DFT results

| Compound | Symmetry | Functional | Conduction-band effective mass [m₀] | experimental value |
|---|---|---|---|---|
| defect chalcopyrite CdGa2S4 | I-4 | DFT (LDA) | 0.20 | electron mass = 0.21 m_e (single crystal, along c, 10 K, analysis of measured exciton spectra) |
| HgXe3 | P63/mmc | r²SCAN+D4 | 1.01 | - |